Calculated properties

Ca₃VN₃(001)/silicon(110) interface, coincidence cell 2 by r2SCAN+rVV10 → work of separation 2.21 J/m², shortest distance across 1.81 Å, interface dipole -2.31 eV
1L-hafnium disulfide/1L-WSi₂N₄ by r2SCAN+rVV10 → binding energy 16.91 meV/Å², spacing 3.287 Å, interface dipole 0.102 eV
SrNiAgZn₂ in Cmcm by DFT (r2SCAN) → lowest optical phonon at the zone centre (negative if imaginary) 56.03 cm⁻¹
MgHg2Te3 in Cc, electrons by HSE06 + SOC → highest power factor over relaxation time (300 K) 1.0 ×10¹⁰ W/(m K² s), highest power factor over relaxation time (600 K) 2.9 ×10¹⁰ W/(m K² s), highest power factor over relaxation time (900 K) 5.2 ×10¹⁰ W/(m K² s)
Rb2NbF7 in C2/c by r2SCAN shifted to the HSE06 gap → refractive index at 589 nm (at 16° from c) 1.50, refractive index at 589 nm (along b) 1.52, refractive index at 589 nm (at 56° from a) 1.53
RbKPaCl6 in P-31c by r2SCAN+rVV10 → formation energy -2.32 eV per atom
CdSe₃I₂ in P1̄, (001) surface by DFT (r2SCAN) → surface energy 0.02 J/m²
Y₂Sc₃Ir₂ in C2/m by DFT (r2SCAN) → formation energy -0.69 eV per atom
NaAlSnP₂ in R3m, (101̄7) surface by r2SCAN+rVV10 → surface energy 0.80 J/m²
Sc4C in P-3m1 by DFT (r2SCAN) → volume 21.0 Å³ per atom
Sr₃Cr₂TiO₉ in C2 by r2SCAN+U and PBEsol+U → static dielectric constant 74.6
LiCuMn₃Se₄ in P4̄3m by DFT (r2SCAN) → formation energy -0.83 eV per atom
YRh3In2 in P-3m1 by DFT (r2SCAN) → reflectance (450 nm) 46 %, reflectance (550 nm) 48 %, reflectance (633 nm) 47 %, reflectance (650 nm) 48 %
γ-BiBO by DFT (r2SCAN) (remark: without LO-TO splitting) → highest zone-center phonon 1187 cm⁻¹; vs measured: BiB3O6 (C2): highest zone-centre phonon = 1484 cm⁻¹ (single crystal, 300 K, polarized infrared reflectivity)
calcium titanium silicate (100)/copper indium diselenide (103) interface by r2SCAN+rVV10 → work of separation 0.584 J/m², shortest distance across 2.15 Å, interface dipole -1.08 eV
Mg₄PdGa₃ in P4/mmm by DFT (r2SCAN) → interband ε2 (3 eV) 11, interband ε2 (5 eV) 4.2
Ca₂Au₃ in Cmcm by DFT (r2SCAN) → interband ε2 (3 eV) 7.9, interband ε2 (5 eV) 4.8
Pa(BH₄)₃ in Fm3̄c by DFT (r2SCAN) → electrons per atom (filled shells, H 1s) 0.9, band centre from the valence band top (filled shells, H 1s) -6.98 eV
lead orthogermanate in P1 by r2SCAN+rVV10 → volume 16.1 Å³ per atom
Mg₂NiBr₆ in C2/m, chlorine atom occupying a bromine lattice site (Cl_Br) (next to 2 Mg and 1 Ni), 1/18 substitution by PBEsol+DMFT → largest lasting moment of a d shell in the paramagnet 1.884 μB, largest instantaneous moment of a d shell 1.916 μB
Sc3Ru2Sn in P4/mmm, (101) surface, ending in Ru over Sc by DFT (r2SCAN) → work function 3.57 eV
Na₃BiCd₂O₆ in C2/m by r2SCAN shifted to the HSE06 gap → calculated onset above band gap 0.67 eV, onset of direct absorption at 10 per μm 3.57 eV, direct absorption at 589 nm 0.00 per μm, efficiency of an ideal solar cell 0.5 μm thick by direct absorption 5.2 %
Sb₂AsTe in C2/m, 50% unlike-species pairs, P2/m ordering by DFT (LDA) (remark: doubtful: it includes the strain energy of another functional's geometry) → energy relative to the R-3m order -0.150 meV/atom
La₆As₄P in Cmcm by r2SCAN+rVV10 → formation energy -1.62 eV per atom
LaSc2Br3At6 in Cm by r2SCAN+D3(BJ) (remark: without LO-TO splitting) → highest zone-center phonon 239 cm⁻¹
Zr₃PtPd₂Zn₃ in P6̄2m, (101̄0) surface, 6.2 Å thick film by DFT (LDA) → density of states within about 0.2 eV of the Fermi level 1.159 states/eV per atom
Ag₃Au₅ in Amm2 by DFT (r2SCAN) → density of states within about 0.4 eV of the Fermi level 0.273 states/eV per atom, highest zone-centre vibration of the computed cell 160.2 cm⁻¹, energy of mixing from Au and Ag in the P63/mmc structure -66.60 meV/atom
Cs₃RbCd₂Br₈ in P3̄m1 by r2SCAN+rVV10 → distance to the next valence band 0.00 eV
zinc tin diarsenide in P4̄m2 by r2SCAN+rVV10 → energy above hull 0.0 meV/atom, cohesive energy 3.06 eV/atom, density 5.56 g/cm³, formation energy with spin-orbit coupling -0.244 eV/atom; vs measured: ZnSnAs2 (I-42d): density = 5.53 g/cm³ (298 K, pycnometry), formation enthalpy = -58.6 kJ/mol
Ag₆OsF₁₂ in R3̄ by DFT (r2SCAN) → mean Bader basin volume (Ag) 19.5 Å³, mean Bader basin volume (Os) 10.8 Å³, mean Bader basin volume (F) 14.0 Å³
Hf3ZrRu2 in P4/mmm by DFT (r2SCAN) → electrons outside the atoms per formula unit 0.09
lithium copper pyrophosphate in C2/c, temperature: 300 K by DFT (r2SCAN) → cubic forces at classical thermal displacements percent of harmonic 14